Simulation summary

Crystal & Space group & System & Method & Mean atomic volume [Å^3/atom] & expt. \\
\hline
NbHfCN & P4/mmm & - & r2SCAN & 11.5 & - \\
Ti₂FeRuB₂ & Pmn2₁ & - & PBEsol & 10.8 & - \\
Sr₂ThMn₂As₄ & C2/m & - & r2SCAN & 25.6 & - \\
cesium tribromogermanate & Cmcm & - & r²SCAN+rVV10 & 34.0 & - \\
silver hexachloroplatinate(IV) & R3̄ & - & r²SCAN+rVV10 & 22.1 & - \\
Ba3SbCl3 & Pm-3m & - & r²SCAN+rVV10 & 41.2 & - \\
Th₂OsSi₃ & Imm2 & - & r2SCAN & 20.7 & - \\
cubic caesium silver antimony chloride & - & +3.6% isotropic strain within the (111) plane & r2SCAN & 31.6 & unstrained Cs2AgSbCl6 (Fm-3m): volume = 30.32 Å³/atom (213 K, diffraction) \\
AlSeBr & Pmn2₁ & - & r²SCAN+D4 & 28.0 & - \\
TcOsAl₂ & P4/mmm & - & r2SCAN & 13.8 & - \\
rocksalt scandium monophosphide & - & external pressure of 16 GPa & r2SCAN & 16.6 & ScP (Fm-3m) at ambient pressure: volume = 18.74 Å³/atom (diffraction) \\
OsSnO & Pmn21 & +1.2% biaxial strain in the (001) plane & PBEsol & 15.5 & - \\
InAuPdSn & P3m1 & - & SevenNet-0 (machine-learned potential) & 22.0 & - \\
rocksalt lead monoselenide & - & - & PET-OMat-S (machine-learned potential) & 30.0 & volume = 28.67 Å³/atom (298 K, diffraction) \\
KSbS₂ & C2/c & - & vdW-DF-cx & 28.6 & - \\
fluorite-type strontium difluoride & - & - & PBEsol & 15.8 & volume = 16.26 Å³/atom (diffraction) \\
Co₂HfSi₂ & I4/mmm & - & PBEsol & 13.0 & - \\
ThCr2Si2-type BaNi₂As₂ & - & - & PBE & 20.7 & - \\
Zr₈Nb₂Sb₇ & P3̄1m & - & PBEsol & 21.1 & - \\
Sb2TeI & R-3m & - & r²SCAN+rVV10 & 35.2 & - \\
Be2SnF6 & Cmmm & - & r²SCAN+rVV10 & 11.7 & - \\
Al & Fm-3m & - & RPBE & 16.6 & volume = 16.41 Å³/atom (diffraction) \\
hexagonal diamond elemental silicon & P6₃/mmc & +1.5% isotropic strain within the (101̄0) plane & PET-OMat-S (machine-learned potential) & 20.9 & unstrained Si (Fd-3m): volume = 20.02 Å³/atom (298 K, diffraction) \\
Na₂LiSb & P6₃/mmc & - & r2SCAN & 25.7 & - \\
CaTh₂Co₂ & R3̄m & - & r2SCAN & 27.5 & - \\
RbHgF₃ & P2₁/m & - & r2SCAN & 25.1 & RbHgF3 (Pm-3m): volume = 17.86 Å³/atom (diffraction) \\
CsFeCl₃F & Pmma & - & r²SCAN+U & 25.1 & - \\
Ni5V2O8F4 & C2/m & - & r²SCAN+rVV10 & 10.8 & - \\
NdMn₂Si₂ & I4/mmm & - & PET-OMat-S (machine-learned potential) & 16.5 & volume = 17.17 Å³/atom (diffraction) \\
SrPb3 & Pm-3m & - & r²SCAN+rVV10 & 30.6 & SrPb3 (P4/mmm): volume = 30.84 Å³/atom (diffraction) \\
BiUTe & P4/nmm & - & r2SCAN & 31.2 & - \\
Li3AlSe3 & Cm & - & HSE06 & 21.5 & - \\